Simulation summary

formula; space group; case; experiment; functional; remark; result
monoclinic TaGaO4; C2/m, no. 12; -; TaGaO4 (P2/c): band gap 4.61 eV (powder, diffuse reflectance); HSE06; -; calculated electronic band gap 5.74 eV
orthorhombic Mo3Al2O12; Pbcn, no. 60; oxygen vacancy defect (Vac_O), Wyckoff 8d, x = 0.24, y = 0.18, z = 0.49; -; HSE06; -; "double donor level (+2/+1) above Ev 2.54 eV; double donor level (+2/+1) below Ec 2.75 eV; donor level (+1/0) above Ev 4.36 eV; donor level (+1/0) below Ec 0.92 eV"
tetragonal Au5AgSi; P4/mmm, no. 123; -; -; r²SCAN; -; interband ε2 averaged over 800–2500 nm 32
tetragonal Cu4Ni2Sr; I4/mmm, no. 139; -; -; r²SCAN; -; ρλ product along the least favorable axis 21.0 ×10⁻¹⁶ Ω m²
thortveitite (Sc2Si2O7); -; substitutional cobalt on the scandium site (Co_Sc); -; HSE06; -; "transition level (+3/0) above Ev 0.19 eV; transition level (+3/0) below Ec 6.20 eV; acceptor level (0/-1) above Ev 2.16 eV; acceptor level (0/-1) below Ec 4.23 eV"
orthorhombic Co5La12Sb; Immm, no. 71; -; -; r²SCAN; -; "mean net atomic charge of La from Bader analysis 0.76 e; mean net atomic charge of Co from Bader analysis -1.47 e; mean net atomic charge of Sb from Bader analysis -1.80 e"
chalcopyrite CdSiAs2; I-42d; Cd on As's site; -; r2SCAN with HSE06 band edges; -; "zero-phonon energy for hole capture at a centre of charge 0 0.91 eV; lattice relaxation energy for hole capture by the 0 charge state 0.21 eV; mean phonon energy ħω for hole capture at q = 0 24 meV; lower-bound estimate of the Huang–Rhys parameter S for hole trapping in charge state 0 9.0; classical barrier ΔEb for non-radiative hole capture in the 0 charge state 0.58 eV; luminescence peak if a centre of charge 0 captures a hole radiatively 0.70 eV"
rhombohedral PbInTlCaBr6; R3, no. 146; -; -; PBEsol; -; harmonic mean of the directional hole effective masses 7.140 m_e
cubic SnCu4Sc; F-43m, no. 216; -; -; r²SCAN; -; "mean net atomic charge of Sc from Bader analysis 1.54 e; mean net atomic charge of Cu from Bader analysis -0.34 e; mean net atomic charge of Sn from Bader analysis -0.19 e"
cubic HfAg3Te4; P-43m, no. 215; -; -; r2SCAN+rVV10; -; "shear modulus 4.4 GPa; Young's modulus E 12.3 GPa; Poisson's ratio (μ) 0.39; crystallographic density Dx 6.65 g/cc; bulk modulus −V(∂P/∂V) 18.8 GPa; universal anisotropic index 3.0"
hexagonal ordered CuIn0.5Ga0.5O2; P-6m2, no. 187; -; -; r²SCAN; -; "softest optical mode frequency at q = 0 (negative if unstable) 27.05 cm^-1; κl,avg (300 K) 11.69 W/(m·K); κL perpendicular to c at 300 K 9.019 W/(m·K); c-axis κ_lat at 300 K 17.04 W/(m·K); direction-averaged lattice contribution to the thermal conductivity at 300 K with every element isotopically pure 11.84 W/(m·K)"
(100)-oriented tetragonal Sn7HfMg16Ge8P32 surface; I-4, no. 82; -; -; r²SCAN; -; surface energy 1.29 J/m^2
wurtzite AlSb; -; holes; -; HSE06 + SOC; -; "Seebeck coefficient S at T = 600 K and doping concentration 1e+18 cm⁻³ 486 uV/K; Seebeck coefficient S at T = 600 K and doping concentration 1e+19 cm⁻³ 296 uV/K; Seebeck coefficient S at T = 600 K and doping concentration 1e+20 cm⁻³ 146 uV/K"
SrLaPd2; P4/mmm; -; -; WC; doubtful; average vF 4.806 10⁵ m/s
orthorhombic AlY4Se3; Cmmm, no. 65; -; -; r2SCAN+rVV10; -; "Vzz(Al) 2.63 ×10²¹ V/m²; Al-site field-gradient asymmetry parameter 0.04; modulus of the aluminum nuclear quadrupole coupling e²Qq/h 9.31 MHz; highest ν_NQR(Al) 2.79 MHz"
NiCu4Al2; R-3m; -; -; r2SCAN+rVV10; -; D(E) averaged from about 0.2 eV below to about 0.2 eV above EF 0.355 states/eV per atom
NaNpTaO6; P-31c; -; -; r²SCAN; -; atomic volume 14.3 Å³/atom
tetragonal Pd5YMgAsP; P4mm, no. 99; -; -; r²SCAN; -; "length of lattice vector a 4.142 Å; unit cell dimension c 8.587 Å; crystallographic density Dx 8.466 g/cc; mean NN distance 2.558 Å"
hexagonal RbSrCO3F; P-6m2, no. 187; -; -; r²SCAN; -; formation energy per atom -2.60 eV/atom
monoclinic AlZn2Sr2; C2/m, no. 12; -; -; r²SCAN; -; "mean Bader atomic volume of strontium 22.4 Å^3; mean Bader atomic volume of zinc 32.6 Å^3; mean Bader atomic volume of aluminum 25.5 Å^3"
orthorhombic Ni5Fe3; Cmmm, no. 65; -; -; r²SCAN; -; "Fe 3d partial density of states at the Fermi level per eV per Fe atom 0.39; Ni 3d partial density of states at the Fermi level per eV per Ni atom 0.44"
tetragonal Al3V4; I4/mmm, no. 139; -; -; r²SCAN; -; bulk elastic modulus 152 GPa
rhombohedral HgK2Rb2P2; R-3m, no. 166; -; -; PBEsol; doubtful; "average electronic part of the relative permittivity 4.977; κl,avg (300 K) 0.985 W/(m·K); κL perpendicular to c at 300 K 0.956 W/(m·K); c-axis κ_lat at 300 K 1.044 W/(m·K); direction-averaged lattice contribution to the thermal conductivity at 300 K with every element isotopically pure 0.987 W/(m·K); directionally averaged long-wavelength refractive index 2.231"
orthorhombic WYB4; Pbam, no. 55; -; -; HSE06 + SOC; -; "a-axis Seebeck coefficient αa (undoped, T = 300 K) -394 uV/K; a-axis Seebeck coefficient αa (undoped, T = 600 K) -287 uV/K; a-axis Seebeck coefficient αa (undoped, T = 900 K) -235 uV/K; Seebeck tensor component Sbb at 300 K without doping -657 uV/K; Seebeck tensor component Sbb at 600 K without doping -431 uV/K; Seebeck tensor component Sbb at 900 K without doping -332 uV/K"
tetragonal CuMg4; I4/m, no. 87; -; -; r²SCAN; -; "hyperbolic spectral bandwidth Δ(ħω) 0.00 eV; interband ε2 averaged over 800–2500 nm 57"
orthorhombic MnRb2S2; Ibam, no. 72; T = 300 K; -; r2SCAN+rVV10; -; "wavenumber below which modes carry 50% of the heat in a polycrystal with 100 nm grains 40 cm^-1; wavenumber below which modes carry 90% of the heat in a polycrystal with 100 nm grains 139 cm^-1"
tetragonal Al4Cu2Ir2Ru; I-4m2, no. 119; -; -; PBEsol; -; bulk elastic modulus 151 GPa
tinaksite (K2NaCa2TiSi7O20H); -; -; -; r²SCAN; -; "stiffness matrix element C45 -2.3 GPa; stiffness matrix element C46 1.0 GPa; stiffness matrix element C56 -6.3 GPa"
orthorhombic Zr2ON2; Pnma, no. 62; -; -; r2SCAN shifted to the HSE06 gap; -; "static index of refraction (electronic only) 3.05; electronic contribution to the dielectric constant 9.31; n at 589 nm 3.77; long-wavelength Δn 0.129; birefringence at a wavelength of 589 nm 0.590; direct absorption onset at α = 1 μm⁻¹ 1.28 eV"
InGa5As4; R3m; electrons; -; HSE06 + SOC; -; "Seebeck coefficient S at T = 300 K and doping concentration 1e+18 cm⁻³ 0 uV/K; Seebeck coefficient S at T = 300 K and doping concentration 1e+19 cm⁻³ 0 uV/K; Seebeck coefficient S at T = 300 K and doping concentration 1e+20 cm⁻³ 0 uV/K"
orthorhombic CuNd2KS4; Cmcm, no. 63; T = 300 K; -; r²SCAN; -; "wavenumber below which modes carry 50% of the heat in a polycrystal with 100 nm grains 51 cm^-1; wavenumber below which modes carry 90% of the heat in a polycrystal with 100 nm grains 126 cm^-1"
monoclinic Sn2Al4La3; C2/m, no. 12; -; -; r²SCAN; -; bulk elastic modulus 66 GPa